Crystal; Symmetry; System; Method; Remark; Result; experiment
NaBeP; P4/nmm; -; r²SCAN+rVV10; -; cell volume per atom 15.5 Å³/atom; -
zincblende ZnTe; -; at 1.5 GPa; GGA-PBEsol; -; electron effective mass m* 0.09 m_0; ZnTe (F-43m) at ambient pressure: electron mass = 0.13 m_e
rorisite (CaFCl); P4/nmm; +3% biaxial strain in the (001) plane; GGA-PBEsol; -; "lowest Γ-point phonon frequency excluding acoustic modes (imaginary reported as negative) 117.1 cm⁻¹; mean phonon thermal conductivity κ_ph at a temperature of 300 K 2.272 W/mK; phonon thermal conductivity perpendicular to the c-axis at 300 K 2.542 W/mK; κ_L along the c axis at 300 K 1.731 W/mK; isotropic average of the lattice thermal conductivity tensor at 300 K in the absence of isotopic disorder 2.285 W/mK"; -
CrZr6I12; R-3, rhombohedral; -; r²SCAN+rVV10; -; "volumetric mass density 5.46 g/cc; energy above the convex hull of competing phases 1 meV per atom; cohesive energy (E_coh) 4.00 eV per atom"; -
TaNb2CN2; P-6m2, hexagonal; -; r²SCAN; -; cell volume per atom 11.0 Å³/atom; -
TiP-type ZrAs; P6_3/mmc, hexagonal; at 16 GPa; r²SCAN+SOC; -; DOS within ~0.2 eV of E_F 0.265 states/eV per atom; -
Ca2NiMnO6; R3, rhombohedral; -; r²SCAN+U; the magnetic order is undecided; magnetization M 0.30 μB/atom; -
Mg2Pt; Pnma, orthorhombic; -; r²SCAN; -; "solar absorptivity of a planar surface 25 %; −Re(ε)/Im(ε) at a wavelength of 633 nm 1.48; R(633 nm) 79 %; visible light transmission (VLT) at 10 nm film thickness 33 %"; -
B1 LiCl; -; -; GGA-PBEsol; without LO-TO splitting; highest optical phonon frequency at Γ 210 cm⁻¹; LiCl (Fm-3m): highest zone-centre phonon = 201 cm⁻¹ (film, far-infrared transmission)
LiZnSb; F-43m; gap: HSE06, wavelength: 2000, thickness: 500; r²SCAN with spin-orbit coupling, by independent particles and with the shift to HSE06's gap, at long wavelengths; -; "long-wavelength refractive index (IPA + SOC) 3.65; static-limit birefringence Δn(0) at the independent-particle level (SOC included) 0.000"; -
KAuSe2; P4/mbm, tetragonal; -; r²SCAN, of the electrons alone, at long wavelengths; -; "birefringence 1.202; refr. index 2.729"; -
MoKrI3; P-31m, trigonal; -; r²SCAN+rVV10; -; E_f -0.29 eV per atom; -